crystal; symmetry; case; functional; remark; result; lab value
Pd2AgBi; No. 123; -; r2SCAN; -; "colour CIELAB (L*) 82; colour CIELAB (a*) -1; colour CIELAB (b*) 1; colour CIELAB (C*) 2"; -
Li2Al2SeTe3; No. 5; -; PET-MAD-S 1.6 (machine-learned potential); -; formation energy -0.96 eV/atom; -
La6RuPdPt2; R3; -; r2SCAN; -; "absorption of a small sphere in water (400 to 700 nm) 18 μm²/μm³; absorption of a small sphere in water (700 to 1350 nm) 5.9 μm²/μm³"; -
YCu2Sn2; No. 129; -2% (001) biaxial strain; PBEsol; -; "density of states within about 0.2 eV of the Fermi level 0.325 states/eV per atom; mean in-plane stress, positive in tension -2.082 GPa"; -
BaLaNiSbO6; No. 8; at p = 8 GPa; evGW0@r2SCAN; doubtful: the step to a band edge, which was taken from another method's bands, may not hold here; theoretical band gap 4.38 eV; -
GdPd3; No. 221; -; r2SCAN; -; volume 17.4 Å³/atom; volume 16.98 Å³/atom (diffraction)
CdSnSbP; No. 9; 121Sb Mössbauer spectrum; r2SCAN+rVV10; -; "isomer shift against InSb (Sb) -0.07 mm/s; quadrupole coupling (Sb) 11.59 mm/s; field gradient Vzz (Sb) -26.4 ×10²¹ V/m²; field gradient's asymmetry (Sb) 0.61"; -
Ba2OTe; No. 129; Te on the O site (Te_O); HSE06; -; "transition level above valence band (+2/0) 1.19 eV; transition level below conduction band (+2/0) 1.41 eV"; -
Ta3Mo5; No. 99; -; PBEsol; without LO-TO splitting; highest zone-center phonon 273 cm-1; -
Co3RuNi4Si4; No. 2; -1% (100) biaxial strain; HSE06; -; density of states within about 0.4 eV of the Fermi level 0.490 states/eV per atom; -
Ti2ZnGe; No. 139; -; PBEsol; -; formation energy -0.46 eV/atom; -
ThNi2(10-11) (P6/mmm) on MgS(100) (Fm-3m); -; -; r2SCAN+rVV10; -; "shortest distance across 2.38 Å; interface dipole 0.196 eV"; -
M′-NdTaO4; -; T/K = 300; r2SCAN; -; "lattice thermal conductivity 7.1 W/(m K); isotopically pure lattice thermal conductivity 7.1 W/(m K); lattice thermal conductivity in 100 nm grains 4.7 W/(m K); lattice thermal diffusivity 3.0 mm²/s; isochoric heat capacity 2.40 MJ/(m³ K); heat capacity weighted anharmonic linewidth percent of frequency 1.8"; -
HfVW2; No. 216; -; PBEsol+DMFT; -; "largest lasting moment of a d shell in the paramagnet 0.587 μB; largest instantaneous moment of a d shell 1.965 μB; mass enhancement of the quasiparticles 1.278"; -
PtSiSb; No. 61; CB electrons; HSE06+SOC; -; "highest power factor over relaxation time (with a coefficient of at least 100 microvolt per K, 300 K) 5.7 ×10¹⁰ W/(m K² s); highest power factor over relaxation time (with a coefficient of at least 100 microvolt per K, 600 K) 15 ×10¹⁰ W/(m K² s)"; -
RbCd2BO3Br2; No. 155; with the lattice vectors of RbZn2BO3Br2; HSE06; -; theoretical smallest direct gap 4.765 eV; -
ordered CaMg0.5Zn0.5; No. 123; -; r2SCAN; -; "mean Bader basin volume (Ca) 17.0 Å³; mean Bader basin volume (Mg) 36.5 Å³; mean Bader basin volume (Zn) 40.4 Å³"; -
Ba3Ga2TiO8; No. 164; -; r2SCAN; -; "bulk over shear modulus 1.98; longitudinal sound speed 5.72 km/s; transverse sound speed 3.14 km/s; mean sound speed 3.50 km/s; Debye temperature 424 K; minimum lattice thermal conductivity 1.1 W/(m K)"; -
Gd2Ti2O7(110) (Fd-3m)/Ge(110) (Fd-3m) heterostructure; -; -; r2SCAN+rVV10 with HSE06 band edges; 4f levels left out; "valence offset (film less substrate) -3.67 eV; conduction offset (film less substrate) 0.15 eV"; -
VSn2; No. 70; -; PBEsol+DMFT; -; "largest lasting moment of a d shell in the paramagnet 0.448 μB; largest instantaneous moment of a d shell 1.962 μB; mass enhancement of the quasiparticles 1.393"; -
AgBi2RuO6; No. 146; -; r2SCAN; without LO-TO splitting; highest zone-center phonon 614 cm-1; -
NbV7Mo4; No. 2; -; r2SCAN; -; "nearest neighbours (V–V) 2.55 Å; nearest neighbours (V–Mo) 2.56 Å; nearest neighbours (Nb–V) 2.61 Å"; -
BaMg2GaAlN4; No. 10; -; PBEsol, at the ground state's structure; -; estimated depth of Ce³⁺'s 5d level below the conduction band 0.39 eV; -
KH2N; No. 11; -; PBEsol+D3(BJ); -; "mean electronic relative permittivity 2.756; long-wavelength refractive index (mean over directions) 1.660"; -